Calculated properties

According to r2SCAN with spin–orbit coupling, KAgMgF4 [I4mm] has a r2SCAN E_g w/ SOC of 3.06 eV.

According to r2SCAN with spin–orbit coupling, Nb4Rh5Bi5 [I-4] has a r2SCAN E_g w/ SOC of 0.79 eV.

According to r2SCAN with spin–orbit coupling, C7H4CdN4O3 [P21/c] has a r2SCAN E_g w/ SOC of 3.73 eV.

According to r2SCAN with spin–orbit coupling, CuBS2 [P2_1] has a r2SCAN E_g w/ SOC of 1.18 eV. In the lab, CuBS2 (I-42d) shows an optical gap of 3.61 eV (at an unstated temperature, by diffuse reflectance, on a powder).

At the r2SCAN with spin–orbit coupling level, C4H3NO4S4 [P2_1/c] shows a r2SCAN E_g w/ SOC of 1.42 eV.

At the r2SCAN with spin–orbit coupling level, LaAcMgO4 [Cmcm] shows a r2SCAN E_g w/ SOC of 2.82 eV.

At the r2SCAN with spin–orbit coupling level, K2AgIn3F12 [R-3m] shows a r2SCAN E_g w/ SOC of 2.78 eV.

According to r2SCAN with spin–orbit coupling, Tl3NbSe2S2 [Fmm2] has a r2SCAN E_g w/ SOC of 1.71 eV.

According to r2SCAN with spin–orbit coupling, C12H7Br3O [P-1] has a r2SCAN E_g w/ SOC of 3.56 eV.

According to r2SCAN with spin–orbit coupling, KLiZnH4 [P6_3] has a r2SCAN E_g w/ SOC of 4.83 eV.

At the r2SCAN with spin–orbit coupling level, Ba3ScSb3 [P2_1/c] shows a r2SCAN E_g w/ SOC of 1.27 eV.

According to r2SCAN with spin–orbit coupling, Cs3Rb2I5 [C2/m] has a r2SCAN E_g w/ SOC of 4.22 eV.

At the r2SCAN with spin–orbit coupling level, CsTaS3 [P63mc] shows a r2SCAN E_g w/ SOC of 0.55 eV.

At the r2SCAN with spin–orbit coupling level, SrGaNpO6 [P-31c] shows a r2SCAN E_g w/ SOC of 1.07 eV.

According to r2SCAN with spin–orbit coupling, germanium(II) selenide [R-3m] has a r2SCAN E_g w/ SOC of 0.12 eV. Measurements on GeSe (Pnma) find a band gap of 1.2 eV (optical).

At the r2SCAN with spin–orbit coupling level, C7H8Cl3N [P21/c] shows a r2SCAN E_g w/ SOC of 3.00 eV.

According to r2SCAN with spin–orbit coupling, SrSn3S4 [Pm] has a r2SCAN E_g w/ SOC of 1.23 eV.

At the r2SCAN with spin–orbit coupling level, C10H10N2O6 [P2_1/c] shows a r2SCAN E_g w/ SOC of 1.77 eV.

At the r2SCAN with spin–orbit coupling level, KAgZrS3 [P2_1/m] shows a r2SCAN E_g w/ SOC of 1.09 eV.

According to r2SCAN with spin–orbit coupling, Rb2SnBr2Cl2 [I4/mmm] has a r2SCAN E_g w/ SOC of 1.38 eV.

At the r2SCAN with spin–orbit coupling level, KAgBr6 [P-1] shows a r2SCAN E_g w/ SOC of 1.16 eV.

At the r2SCAN with spin–orbit coupling level, C12H14Br2SiZr [C2/c] shows a r2SCAN E_g w/ SOC of 2.79 eV.

According to r2SCAN with spin–orbit coupling, AlTa(PO4)2(SO4) [Cc] has a r2SCAN E_g w/ SOC of 3.92 eV.

At the r2SCAN with spin–orbit coupling level, CsPaGeO5 [C2/c] shows a r2SCAN E_g w/ SOC of 3.15 eV.